Calculated properties

| formula | space group | system | functional | result | experiment |
|---|---|---|---|---|---|
| LiNiCuSi | F$\bar{4}$3m | - | DFT-r2SCAN | density 5.99 g/cm³; energy above the convex hull of competing phases 25 meV atom⁻¹; crystal binding energy relative to isolated atoms 4.03 eV/atom; total density of states (TDOS) at E$_{F}$ 0.36 per eV per atom | - |
| CsK2Sb | Fm-3m | at 6 GPa | DFT-PBEsol | softest optical mode frequency at q = 0 (negative if unstable) 80.43 cm-1; orientation-averaged phonon thermal conductivity at 300 K 1.681 W m-1 K-1; mean phonon thermal conductivity κ$_{ph}$ at 300 K, excluding phonon-isotope scattering 1.690 W m-1 K-1 | - |
| AuGa$_{2}$ | Fm$\bar{3}$m | - | vdW-DF-C09 | V/N 19.5 Å^3/atom | volume 18.57 Å³/atom (diffraction) |
| In$_{6}$Se$_{5}$S | Cm | sheet, 1L | r²SCAN+D3(BJ) | cleavage energy E$_{cl}$ 0.25 J m-2 | - |
| 1T-Lu$_{2}$CCl$_{2}$ | - | - | r²SCAN+D4 | total magnetic moment per atom 0.00 μB/atom | - |
| GaRhO$_{3}$ | P6$_{3}$/mmc | temperature: 300 | DFT-r2SCAN | largest principal value of the r2SCAN BTE lattice thermal conductivity tensor at 300 K 78.60 W m-1 K-1; mean κ$_{lat}$ at 300 K with no phonon–isotope scattering (r2SCAN phonon BTE) 67.70 W m-1 K-1; proportion of heat-carrying phonon scattering due to four-phonon interactions in an r2SCAN BTE calculation at 300 K 6 %; MFP below which phonons contribute 50% of κ$_{lat}$ at 300 K (r²SCAN, BTE) 174.2 nm | - |
| UTeO$_{6}$ | R$\bar{3}$ | - | HSE06+D3 | V/N 13.8 Å^3/atom | - |
| LaVTcB$_{6}$ | Imm2 | - | PBEsol, at 300 K with vibrations | atomic volume at 300 K with phonon contributions (PBEsol) 10.10 Å^3/atom | - |
| η-Hf$_{3}$N$_{2}$ | R$\bar{3}$m | biaxial ε$_{∥}$ = +2%, (0001) plane | DFT (LDA) | calculated bandgap energy 0.00 eV | - |
| Mo$_{2}$CSi | P$\bar{6}$m2 | - | DFT-r2SCAN | electronic DOS in a window of about ±0.2 eV centered on the Fermi energy 0.352 states/eV per atom; mean Fermi speed 4.432 10⁵ m/s; shear modulus (VRH average) 157.9 GPa; VRH Young's modulus 396.3 GPa; C11 413.7 GPa; C12 168.6 GPa | - |
| Fe$_{2}$BiSb$_{2}$O$_{7}$ | P2$_{1}$ | - | PBE+U | maximum site-projected spin moment 4.250 Bohr magnetons | - |
| B2 NiGa | Pm-3m | - | DFT-PBEsol | electron-phonon coupling strength λ 0.493; 300 K electron mean free path 8.559 nm | - |
| BaBeSi2Te6 | P1 | - | DFT-r2SCAN | V/N 32.5 Å^3/atom | - |
| WNiSi | Cmcm | - | DFT-PBE | density 12.06 g/cm³; energy above the convex hull of competing phases -41 meV atom⁻¹; crystal binding energy relative to isolated atoms 6.30 eV/atom; total density of states (TDOS) at E$_{F}$ 0.44 per eV per atom | - |
| Lu$_{2}$Pt | I4/mmm | - | DFT-r2SCAN | formation energy -0.87 eV/atom | - |
| Gd2SnS5 | Pbam | - | DFT-r2SCAN | density 5.80 g/cm³; energy above the convex hull of competing phases 1 meV atom⁻¹; crystal binding energy relative to isolated atoms 4.92 eV/atom | density 5.907 g/cm³ (orthorhombic, from X-ray cell) |
| GaS | C2/m | - | DFT-HSE06 | calculated smallest direct gap 3.09 eV | GaS (P63/mmc): smallest direct gap 2.83 eV (single crystal, 298 K, E0 reflection peak at zone centre, possibly excitonic, same for both polarizations) |
| Li$_{3}$SbS$_{4}$ | Pmn2$_{1}$ | - | r²SCAN+rVV10 | density 2.61 g/cm³; energy above the convex hull of competing phases -22 meV atom⁻¹; crystal binding energy relative to isolated atoms 3.48 eV/atom | - |
| BiS$_{9}$ | P321 | NM calculation | DFT-r2SCAN | V/N 29.2 Å^3/atom | - |
| 1T-LiTiS$_{2}$ | - | biaxial ε$_{∥}$ = +0.8%, (11$\bar{2}$0) plane | DFT-PBEsol | electron-phonon coupling strength λ 0.715; 300 K electron mean free path 1.913 nm | - |
| BiTaC$_{2}$ | R3m | - | DFT (LDA) | formation energy 0.77 eV/atom | - |
| K$_{6}$LaSb$_{3}$ | C2/m | - | DFT-HSE06 | calculated bandgap energy 1.69 eV | - |
| Ni$_{2}$SiAs | P2$_{1}$/m | - | DFT-PBE | V/N 13.4 Å^3/atom | - |
| KPtB | P$\bar{6}$m2 | - | DFT-r2SCAN | density 6.84 g/cm³; energy above the convex hull of competing phases 171 meV atom⁻¹; crystal binding energy relative to isolated atoms 4.43 eV/atom; total density of states (TDOS) at E$_{F}$ 0.30 per eV per atom | - |